Calculated properties

Measurements on La2ZnRhO6 (P21/c) find a volume of 12.50 Å³/atom (diffraction). DFT-r2SCAN gives the lanthanum zinc rhodium oxide La2ZnRhO6 in R-3, rhombohedral an average volume per atom of 12 Å3/atom.

DFT-r2SCAN predicts that Ni3Pt intermetallic in Imm2, orthorhombic has an average Ni Bader charge of 0.19 e and an average Pt Bader charge of -0.57 e.

r2SCAN shifted to the HSE06 gap predicts that K2B12F12 in C2/c has a RI (long-wavelength limit) of 1.56, an ε_inf of 2.44, an index of refraction at 589 nm of 1.58, a long-wavelength birefringence of 0.001, an optical anisotropy Δn (589 nm) of 0.001 and an Abbe number (ν_d) of 53.

r2SCAN+SOC gives CrGa intermetallic in Fd-3m, cubic a magnetization M of 0.0 μ_B/atom.

r2SCAN with HSE06 band edges predicts that a substitutional silicon impurity at the antimony site in ScSr2SbO6 in P21/c, monoclinic (remark: further charges may be stable) has a number of unpaired electrons per defect of charge 0 of 1 and a number of unpaired electrons per defect of charge -1 of 0.00.

DFT (LDA) gives CuAg intermetallic in Fd-3m, cubic a lowest q = 0 optical phonon frequency ν_opt (minus sign if imaginary) of 68.09 cm^-1.

DFT-r2SCAN predicts that Y3Ni7Cu2 intermetallic in R-3m, rhombohedral has a computed energy gap of 0.0 eV.

r2SCAN+rVV10 gives a TiN(100) (Fm-3m)/TaMoN(001) (P4/nmm) junction an ideal work of separation of 3.59 J m⁻², a shortest film–substrate distance of 2.12 Å and a contact potential difference V_CPD of 0.200 eV.

DFT-r2SCAN predicts that Fe65Nb20Si15 glass (remark: a learned potential made the glass; some cells are partly ordered) has a vibrational specific heat (harmonic, T = 500 K) of 0.408 J g⁻¹ K⁻¹ and a vibrational specific heat (harmonic, T = 600 K) of 0.412 J g⁻¹ K⁻¹.

r2SCAN+rVV10 gives Hf2CBi2 in R-3m, rhombohedral a DOS(E_F) (with SOC) of 0.28 per eV per atom.

DFT-r2SCAN predicts that Hf4CN3 in P63mc, hexagonal has an E_f of -1.7 eV per atom.

As measured, unstrained ZnSe (F-43m) has a band gap of 2.58 eV (298 K). r2SCAN+D3(BJ)-ATM gives ZnSe (zinc selenide) in P63mc, hexagonal (on the lattice of ZnS) a computed energy gap of 2.5 eV.

r2SCAN+rVV10 predicts that CsDyCdSe3 in Cmcm has a one-dimensional r.m.s. amplitude of vibration of cesium atoms at 298 K of 0.154 Å, a one-dimensional r.m.s. amplitude of vibration of dysprosium atoms at 298 K of 0.104 Å, a one-dimensional r.m.s. amplitude of vibration of cadmium atoms at 298 K of 0.120 Å and a one-dimensional r.m.s. amplitude of vibration of selenium atoms at 298 K of 0.108 Å.

r2SCAN with HSE06 band edges gives S on P's site in alpha-ZnP2 in P43212 (site 8b at 0.01 0.02 0.37) a zero-phonon line (ZPL) for hole capture at q = 0 of 1.47 eV and a ⟨ħω⟩ (h⁺ capture, initial q = 0) of 23 meV.

Experiment gives Mg3SrSiN4 (I41/a) a band gap of 3.9 eV. revTPSS predicts that Mg3SrSiN4 in I41/a, tetragonal has a computed energy gap of 2.5 eV.

r2SCAN+SOC gives electrons in InTiSbO6 in P-31c a Seebeck coefficient (1e+18 cm⁻³ doping, 600 K) of -734 uV/K, a Seebeck coefficient (1e+19 cm⁻³ doping, 600 K) of -536 uV/K, a Seebeck coefficient (1e+20 cm⁻³ doping, 600 K) of -347 uV/K and a Seebeck coefficient (1e+21 cm⁻³ doping, 600 K) of -184 uV/K.

DFT-r2SCAN predicts that the (10-12) surface plane of tantalum vanadium oxide Ta2V4O9 in P-3c1, trigonal has an E_surf of 1.6 J m⁻².

TASK predicts that the rubidium rhenium oxide Rb3ReO4 in Imm2, orthorhombic has a photon energy at which the absorption coefficient reaches 10 μm⁻¹ of 4.671 eV, a reflectance (589 nm) of 8.315 %, an index of refraction at 589 nm of 1.810, an extinction coefficient at 589 nm of 0.000, an index of refraction at 193 nm of 2.239 and an extinction coefficient at 193 nm of 1.528.

DFT-r2SCAN predicts that a self-trapped hole in Cu2SrGeSe4 in Ama2, orthorhombic (remark: no self-trapped carrier was found) has a trapping energy E_trap of 0.00 eV.

DFT-HSE06 predicts that SnBe2GePAs3 in P1, triclinic (at 1 GPa) has a computed minimum vertical band gap of 1.606 eV and a hole effective mass (harmonic mean over directions) of 0.205 m_e.

DFT-r2SCAN predicts that B on Ga's site next to interstitial Li in wurtzite GaN in P63mc has a complex binding energy (B_Ga^{×} + Li_i^{•} → (B_Ga-Li_i)^{•}, positive = bound) of 0.20 eV.

DFT-r2SCAN predicts that Ni2Ir2Pt in I4/mmm has an average volume per atom of 13 Å3/atom.

DFT-r2SCAN predicts that CaNa2AsF in P4/mmm, tetragonal has an E_f of -1.8 eV per atom.

HSE06+SOC predicts that holes in niobium ruthenium phosphide NbRuP in Pnma, orthorhombic has a maximum PF/τ at 600 K of 0.0036 ×10¹⁰ W/(m K² s) and a maximum PF/τ at 900 K of 0.14 ×10¹⁰ W/(m K² s).